Al3RuTi2 in P6_3/mmc, no. 194 was studied in MACE-MPA-0 (machine-learned potential), where its compression modulus equals 139 GPa. VMnSbO6 in Pbcn, no. 60 was studied in r²SCAN+U, where its compression modulus equals 151 GPa. Within DFT (PBEsol), FeMoSi in Pnma, no. 62 is found to have a compression modulus of 266 GPa. MnK6Se4 in P6_3mc, no. 186 was studied in r²SCAN+rVV10, where its compression modulus equals 22 GPa. ordered Hg0.5Zn0.5Se in R3m, no. 160 was studied in r²SCAN+rVV10, where its compression modulus equals 59 GPa. Ta4Zr3Sc2Y2C8 in C2/m, no. 12 was studied in DFT (r2SCAN), where its compression modulus equals 134 GPa. Ni3Ti5Cl24 in C2/m was studied in r²SCAN+U+rVV10, where its compression modulus equals 16 GPa. Within DFT (r2SCAN), InPdRu2Sc4 in R-3m, no. 166 is found to have a compression modulus of 125 GPa. AlCa2Sr in P4mm, no. 99 was studied in PET-OMAD-S (machine-learned potential), where its compression modulus equals 21 GPa. Within DFT (r2SCAN), PtPbO3 in Cmcm, no. 63 (same cell size and shape as BaPtO3) is found to have a compression modulus of 80 GPa. AlZn2CuTe4 in I-42m, no. 121 was studied in r²SCAN+rVV10, where its compression modulus equals 55 GPa. CoMoP in Pnma, no. 62 was studied in DFT (r2SCAN), where its compression modulus equals 265 GPa. Within MACE-MPA-0 (machine-learned potential), NaScBa2O4 in P4/mmm, no. 123 is found to have a compression modulus of 66 GPa. Within DFT (r2SCAN), Pt5FeSb in P4/mmm, no. 123 is found to have a compression modulus of 202 GPa. Cu3FeTi8 in P4/mmm, no. 123 was studied in DFT (r2SCAN), where its compression modulus equals 139 GPa. Within DFT (LDA), InRhTiMg in F-43m, no. 216 is found to have a compression modulus of 142 GPa. GaAu2Mg3 in P4/mmm, no. 123 was studied in DFT (r2SCAN), where its compression modulus equals 74 GPa. Within DFT (r2SCAN), Al2Mo3C in P4_132, no. 213 is found to have a compression modulus of 232 GPa. As measured, it has a bulk modulus of 221 GPa. Within DFT (r2SCAN), Co3ScP2 in C2/m, no. 12 is found to have a compression modulus of 207 GPa. Within DFT (r2SCAN), Pd2AgO3 in P-3m1, no. 164 is found to have a compression modulus of 92 GPa. V3CrO6 in P1, no. 1 was studied in r²SCAN+U, where its compression modulus equals 223 GPa. WTiN2 in P4/mmm, no. 123 was studied in DFT (r2SCAN), where its compression modulus equals 342 GPa. Within r²SCAN+rVV10, Cd3TeSe2 in P3m1, no. 156 is found to have a compression modulus of 49 GPa. ordered Hf0.5Ti0.5Ni2 in F-43m, no. 216 was studied in DFT (r2SCAN), where its compression modulus equals 197 GPa. Within r²SCAN+rVV10, C8H16Cl2CuHg2N8 in P-1, no. 2 is found to have a compression modulus of 14 GPa. Within DFT (r2SCAN), VTi7N8 in Fm-3m, no. 225 is found to have a compression modulus of 290 GPa. Pt2S2ClF3 in P1, no. 1 was studied in r²SCAN+rVV10, where its compression modulus equals 23 GPa. Co2Ru2Ir5 in P-1 was studied in DFT (r2SCAN), where its compression modulus equals 314 GPa. Within DFT (r2SCAN), BeGeAsP in Cc, no. 9 is found to have a compression modulus of 84 GPa. Within DFT (r2SCAN), SnLi2Se2Cl2 in P-3m1, no. 164 is found to have a compression modulus of 20 GPa. alpha-B6O was studied in revPBE+D3, where its compression modulus equals 233 GPa. Measurements on it find a bulk modulus of 180 GPa. Within DFT (r2SCAN), Nb6InSi in Pm-3 is found to have a compression modulus of 173 GPa.